Calculated properties

[r²SCAN+rVV10] orthorhombic PbAl2O4 (lead aluminum oxide) (No. 40): volume = 14.0 Å³/atom; vs experiment: volume = 14.14 Å³/atom (diffraction)